PBEsol+DMFT at 600 K with U = 5.6 eV, paramagnetic gives MnNbBr$_{6}$ (R$\bar{3}$) (u: 5.6, double counting: following, kelvin: 600) a paramagnet's gap by DMFT of 0.0 eV, a paramagnet's largest lasting local moment along one axis by DMFT of 4.8 μB and a largest instantaneous local moment along one axis by DMFT of 4.84 μB.
rev-vdW-DF2 predicts that a sheet of GeBiSbSe4 (two layers, turned 180°, Se over Bi) has a density of states within about 0.2 eV of the Fermi level of 0.117 states/eV per atom.
rev-vdW-DF2 predicts that CdAl2Te4 (P-3m1) has a net moment of 0.00 μB per atom.
r2SCAN predicts that PuS (plutonium monosulphide) (R$\bar{3}$m) has a volume of 22.2 Å³ per atom. Experimentally, PuS (Fm-3m) has a volume of 21.14 Å³/atom (diffraction).
PBE gives MgAgSn (F$\bar{4}$3m) a net moment of 0.00 μB per atom.
PBEsol gives Y$_{3}$Sc$_{2}$InN$_{6}$ (Cm) (-1.5% biaxial strain in the (010) plane) a volume of 12.7 Å³ per atom.
rev-vdW-DF2 gives Y$_{2}$GeI$_{2}$ (R$\bar{3}$m) a density of 5.21 g/cm³ and an energy above competing phases of -47 meV/atom.
r2SCAN+rVV10 gives ThGeF8 (P4/nbm) a density of 5.34 g/cm³, an energy above competing phases of 66 meV/atom and a cohesive energy of 5.20 eV/atom.
PBEsol gives MgGeN$_{2}$ (magnesium germanium nitride) (R$\bar{3}$m) (+3% biaxial strain in the (0001) plane) a longitudinal speed of sound in a polycrystal of 7.800 km/s, a transverse speed of sound in a polycrystal of 4.819 km/s and an elastic Debye temperature of 735.2 K.
r2SCAN predicts that NaAgMnI$_{4}$ (I$\bar{4}$) has a density of 4.10 g/cm³, an energy above competing phases of 31 meV/atom and a cohesive energy of 2.58 eV/atom.
r2SCAN gives BaGa$_{2}$Se$_{2}$S$_{2}$ (Cccm) a net moment of 0.00 μB per atom.
r2SCAN gives ZnThN2 (R-3m) a density of 7.41 g/cm³, an energy above competing phases of -38 meV/atom and a cohesive energy of 5.37 eV/atom.
PBE+D3 gives a sheet of CdCl2 (two layers, turned 180°, Cl over a deeper Cl) a calculated smallest direct gap of 3.696 eV.
PBEsol predicts that ScCu$_{2}$Si$_{2}$ (I4/mmm) (remark: without LO-TO splitting) has a top optical phonon of 521 cm⁻¹.
r2SCAN+U predicts that ordered K$_{2.75}$Li$_{0.25}$MnO$_{4}$ (I$\bar{4}$2m) has a volume of 16.7 Å³ per atom. When K2.75Li0.25MnO4 (I-42m) is measured, the volume is 16.95 Å³/atom (diffraction).
PBEsol predicts that GaBPSb (P3m1) (+4.5% biaxial strain in the (0001) plane, other dimensions held) has a mean distance to the nearest neighbour of 2.197 Å, a shortest distance from B to its first shell of neighbours of 2.001 Å and a longest distance from B to its first shell of neighbours of 2.001 Å.
SevenNet-l3i5 (machine-learned potential) predicts that AgAl (P$\bar{3}$m1) has a lowest optical phonon at the zone centre (negative if imaginary) of 47.99 cm⁻¹.
PET-MAD-S 1.6 (machine-learned potential) gives cubic calcium difluoride a mean lattice thermal conductivity at 300 K of 8.443 W/(m K) and a mean lattice thermal conductivity at 300 K with a single isotope of each element of 8.480 W/(m K). In experiments on it, the thermal conductivity is 9.71 W/(m K) (fluorite).
HSE06 gives lithium azide (LiN$_{3}$) (C2/m) an electronic permittivity of 2.69, a lowest optical vibration at Γ of 102 cm⁻¹ and a highest vibration at Γ, with the longitudinal shift of 2357 cm⁻¹.
r2SCAN+D3(BJ) gives CdZn$_{2}$S$_{3}$ (P3m1) a hole mass (harmonic mean over directions) of 0.459 m_e.
r2SCAN+rVV10 predicts that Rb$_{2}$Te$_{2}$ (Immm) has a density of 3.66 g/cm³, an energy above competing phases of 66 meV/atom and a cohesive energy of 2.63 eV/atom.
r2SCAN gives Na$_{2}$NbVN$_{4}$ (Pc) an energy of formation of -0.95 eV per atom.
r2SCAN predicts that ZrFe$_{4}$Si$_{2}$ (P4$_{2}$/mnm) (no spin) has a density of 7.17 g/cm³, a cohesive energy of 4.98 eV/atom and a states at Fermi level of 1.244 per eV per atom. As measured, ZrFe4Si2 (P42/mnm) has a density of 6.63 g/cm³.
r2SCAN gives Zr$_{2}$Cu (I4/mcm) a net moment of 0.00 μB per atom.